Li2NiW2O8 (P-1, 13 atoms per cell, diffraction) by measurement -> unit cell volume 134.4 Å³, or 10.34 Å³ per atom
Cu (Fm-3m, 4 atoms per cell, diffraction) by measurement -> unit cell volume 47.22 Å³, or 11.81 Å³ per atom
FeAl2O4 (spinel, Fd-3m, 56 atoms per cell) by measurement -> unit cell volume 542.5 Å³, or 9.69 Å³ per atom
C6S2N3F8 (P-1, 38 atoms per cell, 173 K, diffraction) by measurement -> unit cell volume 514.7 Å³, or 13.54 Å³ per atom